Crystal & Symmetry & Case & Theory & Remark & Volume per atom [Å³/atom] & observed \\
\hline
TaWMo2Si8 & Pmmm & - & r2SCAN & - & 13.6 & - \\
Y$_3$ZrIr$_8$ & R3m & - & r2SCAN & - & 17.6 & - \\
VPdGe2 & P21/m & - & r2SCAN & - & 15.9 & - \\
ScCu$_6$Si$_2$ & P4/mmm & - & r2SCAN & - & 13.2 & - \\
C16H12BrMnN2O3S & P-1 & - & r2SCAN+rVV10 & - & 11.5 & - \\
Mg$_6$GaSn$_5$ & P2/m & - & r2SCAN & - & 22.7 & - \\
CuAgCl2 & P-4m2 & - & PBEsol & - & 21.6 & - \\
Ca$_2$Sc$_3$S$_6$ & C2/m & - & r2SCAN & - & 21.5 & - \\
rocksalt SrO & Fm$\bar{3}$m & - & PBEsol & - & 16.8 & volume 17.18 Å³/atom (diffraction) \\
Ti$_6$IrCo & I4/mmm & - & PBEsol & - & 15.0 & - \\
Ti3GaC & Pmmn & - & r2SCAN & - & 14.1 & - \\
LaSc$_3$Zn$_2$ & P4/mmm & - & r2SCAN & - & 22.4 & - \\
WPd$_2$In & P4/mmm & - & HSE06 & - & 16.1 & - \\
Sr$_5$Cu$_2$Zn & I4/mcm & - & r2SCAN & - & 34.0 & - \\
LaCu$_3$Al$_2$ & Cmmm & - & r2SCAN & - & 16.9 & - \\
PtPd$_2$Al & Fmmm & -2% [100] uniaxial strain & EAM (force field) & doubtful & 14.8 & - \\